- Cr3O8 (Pnnm): r2SCAN+U elastic constant C11 28.7 GPa, elastic constant C12 14.5 GPa, elastic constant C13 24.3 GPa, elastic constant C22 51.2 GPa, elastic constant C23 28.0 GPa, elastic constant C33 179 GPa
- TiMoN2 (Amm2): HISS density of states within about 0.2 eV of the Fermi energy 0.087 states/eV per atom
- Cs2CaPu3O12 (P-1): r²SCAN m*_DOS (electrons) 4.9 m₀, effective DOS Nc (T = 300 K) 2.7e+20 per cm³, spacing of the two lowest conduction bands in the spin channel of the CBM 0.17 eV, energy offset to the CBM of the other spin channel 0.07 eV, mh 14 m₀, density of states effective mass of holes 6.8 m₀
- Ti4Mo5 (C2/m): r²SCAN elastic constant C46 17.3 GPa
- PbSbS2Cl (P2_1/m): r2SCAN+rVV10 energy cost of exfoliation per unit area (ΔE_exf) 34.4 meV Å⁻², exfoliation energy per atom 108 meV/atom, rigid-layer exfoliation energy 43.1 meV Å⁻²
- Ba2ScZrSe6 (Fm-3m): r2SCAN+rVV10 unscreened Drude plasma energy 2.29 eV, lowest volume plasmon energy Ep 0.87 eV, transparency bandwidth above the plasmon resonance 0.51 eV, total solar absorptance of an opaque surface 70 %, visible light transmission (VLT) through a 10 nm film 53 %, mean imaginary part of the interband dielectric function from 800 to 2500 nm 1.1
- NiAlP (F-43m): TASK density of states within about 0.2 eV of the Fermi energy 0.092 states/eV per atom
- Pt2TeSe3 (C2/m): r2SCAN+rVV10 bulk modulus of elasticity 24.8 GPa
- Ga2TiO5 (C2/c): r²SCAN bulk modulus B 219 GPa
- LaOBr (2L): r2SCAN+rVV10 work of adhesion (Wad) 0.401 J m-2, shear stiffness 58.9 GPa/nm, gap between the layers' outermost nuclei 2.13 Å
- C14H18Cl2N2PdS2 (P2_1/c): r2SCAN+rVV10 shifted to the HSE06 gap calculated E_onset − Eg 0.08 eV, direct optical absorption onset E_onset at 10 μm⁻¹ 2.71 eV, direct-transition absorption coefficient α(589 nm) 0.00 per μm, maximum theoretical PV efficiency for a 0.5-micrometer-thick absorber (direct absorption only) 6.3 %
- C20H14N4O4 (P-1): r2SCAN+rVV10 K/G 3.01, P-wave velocity VP 3.72 km/s, shear sound velocity 1.79 km/s, Debye velocity 2.01 km/s, TD 279 K, minimum lattice thermal conductivity κ_min 0.89 W m-1 K-1
- Ti5Pd (P4/mmm): r²SCAN cell volume per atom 16.7 Å³ per atom
- MnPtSnO6 (P4_2nm): r2SCAN+U paramagnetic Curie temperature θp -21 K
- La3BeAlS7 (P6_3), lithium incorporated on the beryllium sublattice (LiBe): HSE06 (+/-) CTL above the VBM 0.62 eV, (+/-) CTL below the CBM 2.38 eV
- strontium titanate(11-20) slab (R-3), 5.4-Å-thick slab: PBEsol E_surf 0.65 J m-2
- Y2AuIn8 (P4/mmm): r²SCAN real part of the dielectric constant at a wavelength of 633 nm -16, optical dielectric constant (imaginary part, 633 nm) 27
- Mn5B3 (I4/mcm): r²SCAN mean coefficient of linear thermal expansion at 100 K 3.6 ×10⁻⁶ K⁻¹, mean coefficient of linear thermal expansion at 200 K 7.9 ×10⁻⁶ K⁻¹, mean coefficient of linear thermal expansion at 300 K 10.1 ×10⁻⁶ K⁻¹, mean coefficient of linear thermal expansion at 400 K 11.1 ×10⁻⁶ K⁻¹, mean coefficient of linear thermal expansion at 500 K 11.8 ×10⁻⁶ K⁻¹, mean coefficient of linear thermal expansion at 700 K 12.4 ×10⁻⁶ K⁻¹
- Zn2OSe (I-42d): r2SCAN shifted to the HSE06 gap RI at 589 nm (polarization ⊥ c) 2.60, refractive index for 589 nm light polarised parallel to the c-axis 2.64
- Mg6InSn2 (Immm): r²SCAN mean Bader basin volume V_Bader of Mg 10.3 Å³, mean Bader basin volume V_Bader of In 47.8 Å³, mean Bader basin volume V_Bader of Sn 48.2 Å³
- wurtzite-stannite copper cadmium germanium sulfide: HSE06 calculated band-gap energy 1.68 eV [measured: band gap = 2.05 eV (orthorhombic wurtzite-like, quoted from earlier experiment)]
- Be2B2O5 (Cmc21): r²SCAN bulk modulus B 185 GPa
- YRh3Al2 (P6/mmm): LDA density of states within about 0.2 eV of the Fermi energy 0.562 states/eV per atom
- MnGa2I8 (C2/m): r2SCAN+U+rVV10 critical temperature for antiferromagnetic order 1.2 K, TMF 1.8 K, paramagnetic Curie temperature θp -2.2 K, energy width of the spin-wave spectrum 0.21 meV, spin-wave velocity vsw (maximum) 0.17 km/s, velocity of the slowest spin waves 0.06 km/s
- ScZr2InN (P4/mmm): r²SCAN absolute value of the nuclear quadrupole coupling constant of zirconium 69.9 MHz, highest-frequency Zr NQR line 20.4 MHz, electric field gradient Vzz at In -1.50 ×10²¹ V/m², η of the EFG at In 0.00, absolute value of the nuclear quadrupole coupling constant of indium 28.1 MHz, highest-frequency In NQR line 4.68 MHz
- cesium hexafluorovanadate(V) (R-3m): r²SCAN cell volume per atom 17.6 Å³ per atom
- Ge–Sb–Te glass (37 at.% Ge, 14 at.% Sb and 49 at.% Te): r2SCAN+rVV10 (remark: a learned potential made the glass; this method failed its lab check; its conductivities tend to be low) Allen-Feldman thermal conductivity at 300 K 0.160 W m-1 K-1, thermal diffusivity D at T = 300 K 0.125 mm²/s
- Hf3Ti/HfO2 gate stack: r2SCAN with HSE06 band edges (remark: a learned potential made the glass; doubtful) p-type barrier height 4.254 eV
- MgSc2Pd3 (P4/mmm), P = 10 GPa: r²SCAN (V − V0)/V0 -7.273 %
- K2MgZr2Se6 (C2/m): r2SCAN+rVV10 √⟨u_a²⟩ of Zr at 298 K 0.102 Å, u_rms(Zr) along b at 298 K 0.103 Å, root-mean-square displacement of zirconium along the c axis at 298 K 0.117 Å, √⟨u_a²⟩ of Se at 298 K 0.102 Å, u_rms(Se) along b at 298 K 0.100 Å, root-mean-square displacement of selenium along the c axis at 298 K 0.107 Å
- Sc2ZrSb3 (I4/mmm): r2SCAN+rVV10 L* value 72, CIE 1976 a* coordinate -1, b* value -1, C* value in CIELAB color space 2
- face-centered cubic gold, ε_biax = +3% in the (111) plane: r²SCAN cell volume per atom 17.9 Å³ per atom [measured: unstrained Au (Fm-3m): volume = 16.88 Å³/atom (293 K, diffraction)]